| Crystal | Space group | Case | expt. | Method | Remark | Highest zone-center phonon [cm-1] |
|---|---|---|---|---|---|---|
| BaPb4Se5 | Immm | - | - | PET-OMat-S (machine-learned potential) | without LO-TO splitting | 161 |
| Ti2Mo2S5Se3 | P3m1 | strained +1.12% in shear between [11-20] and [1-100] | - | r2SCAN+D3(BJ) | without LO-TO splitting | 446 |
| 3R-niobium(IV) selenide | - | (0001) in-plane biaxial strain of +0.5% | - | r2SCAN+D3(BJ) | without LO-TO splitting | 282 |
| Sr3WO6 | P21/c | - | - | r2SCAN | without LO-TO splitting | 799 |
| SrLaPd2As2 | P-3m1 | - | - | PBEsol | without LO-TO splitting | 219 |
| Cs2Al2As2S | C2/m | at a pressure of 8 GPa | - | r2SCAN | without LO-TO splitting | 502 |
| Cd2Mg4Se3Te3 | P3m1 | - | - | PET-OMat-S (machine-learned potential) | without LO-TO splitting | 297 |
| Mg2Y2LuIn | P-3m1 | (0001) in-plane biaxial strain of +0.75% | - | r2SCAN | without LO-TO splitting | 243 |
| BaMg2PtAu | I4mm | - | - | HSE06 | without LO-TO splitting | 262 |
| BaCuSO6 | P312 | - | - | MACE-MPA-0 (machine-learned potential) | without LO-TO splitting | 650 |
| LaCoBN | P4/nmm | - | - | r2SCAN | without LO-TO splitting | 908 |
| KDyS2 | R-3m | - | - | r2SCAN+rVV10 | without LO-TO splitting | 280 |
| Ag2Li2TiS4 | I-42m | - | - | PBEsol | without LO-TO splitting | 488 |
| TiPoO4 | P21 | - | - | r2SCANh | without LO-TO splitting | 733 |
| SnWSSe3 | P3m1 | with the lattice vectors of TiWSSe3 | - | r2SCAN+rVV10 | without LO-TO splitting | 383 |
| RhCu2Al4 | C2/m | - | - | PET-OMat-S (machine-learned potential) | without LO-TO splitting | 391 |
| PbZn4S3Se2 | I4mm | - | - | PET-OMAD-S (machine-learned potential) | without LO-TO splitting | 301 |
| Ag8Ga | I4/mmm | - | - | PBEsol | without LO-TO splitting | 159 |
| Hf6O | R-3 | - | - | r2SCAN | without LO-TO splitting | 423 |
| ScCuIn | P6_3/mmc | - | - | SevenNet-l3i5 (machine-learned potential) | without LO-TO splitting | 250 |
| ScCuSe2 | Pnma | - | - | PET-OMat-S (machine-learned potential) | without LO-TO splitting | 274 |
| B3As2Sb | I-4m2 | at a pressure of 10 GPa | - | PBEsol | without LO-TO splitting | 740 |
| Ba6NaCd2In3 | Immm | +2% biaxial strain in the (010) plane | - | PBEsol | without LO-TO splitting | 129 |
| ZrNbRuC | P6_3mc | - | - | HSE06 | without LO-TO splitting | 600 |
| MgGeP2 | I-42d | - | - | r2SCAN | without LO-TO splitting | 389 |
| ZnTl2SnAs4 | I-42m | on the lattice of ZnTl2SnP4 | - | MACE-MPA-0 (machine-learned potential) | without LO-TO splitting | 262 |
| NiSi | Pmmn | +1.5% shear strain between [010] and [100] | NiSi (Pnma): highest zone-centre phonon = 398 cm⁻¹ (film, Raman scattering at room temperature) | r2SCAN | without LO-TO splitting | 422 |
| AgMg2GaO4 | I-42m | - | - | PBEsol | without LO-TO splitting | 630 |
| IrPtGe | F-43m | - | - | PBEsol | without LO-TO splitting | 248 |
| AlBAs2 | R3m | (0001) in-plane biaxial strain of -1% | - | PBEsol | without LO-TO splitting | 634 |
| LaLuCu2O2Se2 | P4mm | - | - | r2SCAN | without LO-TO splitting | 492 |
| Cu3AsSeS3 | Cm | - | - | r2SCAN | without LO-TO splitting | 315 |